Computed values

trigonal BaCu2GeS4 (P3121, trigonal) by HSE06 -> calculated lowest direct bandgap 2.48 eV; vs experiment: band gap 2.49 eV (UV-vis diffuse reflectance)
Sr2NdRuO6 (Pc) by HSE06 (remark: 4f levels left out) -> calculated lowest direct bandgap 2.98 eV
monoclinic CsAcGeO4 (P21/m, monoclinic) by HSE06 -> calculated lowest direct bandgap 5.27 eV, calculated E_g (with SOC) 5.26 eV, calculated lowest direct energy gap with spin–orbit effects 5.26 eV